Q: What does r2SCAN+rVV10 give for the Ba4As2O(101)/Ba2ZnN2(101) interface?
A: The work of separation is 0.91 J/m², the shortest distance across is 2.65 Å and the interface dipole is 1.40 eV.

Task: estimate the r2SCAN meta-GGA result for AgAlSe2 in P-4m2, No. 115 ((001) biaxial strain, ε = -1.5%).
Answer: computed band gap 1.37 eV
Experimentally, unstrained AgAlSe2 (I-42d) has a band gap of 2.55 eV.